First-principles data

r2SCAN with HSE06 band edges gives Mo<sub>3</sub>Ga on top of InP(110) (remark: this method failed its lab check) a Schottky barrier height for electrons of 0.42 eV and a Schottky barrier height for holes of 0.91 eV. r2SCAN with spin–orbit coupling predicts that Cr3Rh5 (Cmmm) has an anisotropy constant K of 0.31 MJ/m³, a MCA energy of 0.071 meV per magnetic atom and a spin part of the magnetisation of 0.16 T. rigid-ion Morse (force field) predicts that Ba2Sc2O5 (P4/mmm) has a shear modulus (VRH average) of 48.05 GPa, a polycrystalline Young's modulus (Hill) of 125.9 GPa, a stiffness matrix element C11 of 191.5 GPa, a stiffness matrix element C12 of 142.1 GPa, a stiffness matrix element C13 of 53.30 GPa and a stiffness matrix element C33 of 151.6 GPa. LDA gives Ti2AgCu (P4mm) a theoretical energy gap of 0.0 eV. r2SCAN predicts that IrMgY (No. 189) has a volume of 20 Å³ per atom. r2SCAN+rVV10 predicts that Ca3P2 (C2/m) (at 600 K) has a phonon frequency at which cumulative κ<sub>lat</sub> reaches 50% of the total of 53 cm⁻¹ and a phonon frequency at which cumulative κ<sub>lat</sub> reaches 90% of the total of 168 cm⁻¹. r2SCAN+rVV10 predicts that the BaF<sub>2</sub>(111)/Ge<sub>2</sub>Sb<sub>2</sub>Te<sub>5</sub>(0001) interface, lattice match 2 has a work of separation per unit area of 0.225 J/m2, a minimum interfacial distance of 3.13 angstrom and an interface dipole Δ of -0.143 eV. r2SCAN+rVV10 predicts that C<sub>17</sub>H<sub>15</sub>N<sub>2</sub>O<sub>3</sub>P (No. 2) has a ΔE<sub>hull</sub> of 277 meV atom⁻¹, a cohesion energy of 5.10 eV/atom and a mass per unit volume of 1.50 g/cc. r2SCAN+rVV10 predicts that the NbAs(001)/Ni<sub>3</sub>S<sub>2</sub>(10-11) interface has a minimum interfacial distance of 2.31 angstrom. r2SCAN with spin–orbit coupling gives FrReF8 (P4/nmm) a spin splitting of the valence band of 0.00 meV, a valence-band spin-splitting coefficient α of 0.00 eV Å, a conduction-electron spin splitting of 0.00 meV and a SOC-induced spin-splitting parameter α (conduction band) of 0.00 eV Å. r2SCAN+rVV10 gives Pd3AuBi8 (R-3) a DOS at E<sub>F</sub> with SOC of 0.41 per eV per atom. r2SCAN gives PbLi<sub>3</sub> (No. 225) a superconducting energy gap of 0.099 meV, a λ<sub>L</sub> of 41 nm, a coherence length ξ of 1300 nm, a renormalized Sommerfeld coefficient γ<sub>0</sub>(1 + λ<sub>ep</sub>) of 4.4 mJ/(K² mol of formula units), a D(E<sub>F</sub>) including both spins of 0.31 per eV per atom and a plasma frequency of 5.9 eV. r2SCAN+rVV10 predicts that the (110) surface of RhNiCuZn (F-43m) (8.2 Å film) has a magnetic moment of 0.2 μ_B/atom. r2SCAN+rVV10 gives α-GeSe (No. 62) a lattice thermal conductivity along the a axis at 300 K from the Boltzmann transport equation with r2SCAN of 1.40 W m-1 K-1, a BTE-calculated b-direction phonon thermal conductivity κ<sub>ph</sub> at 300 K in r2SCAN of 9.00 W m-1 K-1, a lattice thermal conductivity along [001] at 300 K obtained by solving the BTE with r2SCAN force constants of 3.64 W m-1 K-1, a Λ<sub>50</sub> at 300 K (phonon BTE, r2SCAN) of 23.9 nm, an average lattice thermal conductivity κ<sub>L</sub> at 300 K without isotope scattering (Boltzmann transport equation, r2SCAN) of 4.93 W m-1 K-1 and a 4-phonon to total scattering rate ratio for heat-carrying modes (phonon BTE, r2SCAN, 300 K) of 12.2 %. Experiment gives GeSe (Pnma) a thermal conductivity of 2.5 W/(m K) (300 K). r2SCAN shifted to the HSE06 gap predicts that BiY<sub>3</sub>Na<sub>4</sub>S<sub>8</sub> (No. 166) has an absorption threshold for vertical transitions at α = 1 μm⁻¹ of 3.65 eV, a theoretical onset energy in excess of the band gap E<sub>g</sub> of 0.49 eV, an absorption threshold for vertical transitions at α = 10 μm⁻¹ of 3.95 eV, an optical absorption coefficient for vertical transitions at a wavelength of 589 nm of 0.00 per μm and an ideal solar conversion efficiency of a 0.5 micron thick PV cell without phonon-assisted absorption of 0.7 %. r2SCAN predicts that InPt<sub>7</sub>Ca<sub>2</sub>P<sub>3</sub> (No. 119) has a size of the In NMR quadrupolar coupling C<sub>Q</sub> of 40.2 MHz and a highest-frequency In NQR line of 6.69 MHz. r2SCAN+rVV10 with HSE06 band edges gives SnSe<sub>2</sub>/BiOBr bilayer (remark: this method failed a lab check: barrier for holes) a valence band discontinuity ΔE<sub>v</sub> (positive if higher in the bottom layer) of -1.44 eV. r2SCAN predicts that Cu<sub>3</sub>Pd<sub>6</sub>Mn (No. 11) has a Mn 3d projected DOS at the Fermi level (states/eV per Mn atom) of 0.14, a Pd 4d projected DOS at the Fermi level (states/eV per Pd atom) of 0.65 and a Cu 3d projected DOS at the Fermi level (states/eV per Cu atom) of 0.24. r2SCAN+rVV10 gives Ga<sub>2</sub>NiTe<sub>4</sub> (No. 164) a mass per unit volume of 5.96 g/cc, a signed distance to the hull of all other phases (positive above) of 34 meV atom⁻¹ and a cohesion energy of 3.31 eV/atom. MACE-MPA-0 (machine-learned potential) predicts that Hf<sub>3</sub>ScC<sub>2</sub>Te<sub>2</sub> (No. 156) has a stiffness matrix element C44 of 95.19 GPa, a Poisson's ratio ν<sub>H</sub> in the Hill approximation of 0.257, a polycrystalline longitudinal sound velocity of 5.034 km/s, a speed of sound (shear waves, polycrystal) of 2.880 km/s and a Debye temperature from elastic wave velocities of 366.6 K. r2SCAN predicts that SnScAuS<sub>3</sub> (No. 63) (at 300 K) has a κ<sub>L</sub> along a of 1.7 W m-1 K-1, a b-axis lattice thermal conductivity of 0.61 W m-1 K-1 and a κ<sub>lat</sub> (c axis) of 2.2 W m-1 K-1. HSE06 predicts that Mn<sub>2</sub>AtCl<sub>3</sub> (No. 164) has a maximum magnitude of the atomic-sphere moment μ(Mn) of 4.54 μ_B. HSEsol predicts that Ni<sub>2</sub>RuTi<sub>2</sub>Si<sub>5</sub> (No. 107) (I4mm order with 56% unlike pairs) (remark: doubtful: it includes the strain energy of another functional's geometry) has an energy relative to the P4/mmm ordering of 16.83 meV atom⁻¹. r2SCAN+rVV10 gives Cs2MoSe4 (Pnma) an energy separation between the two highest valence bands of 0.00 eV.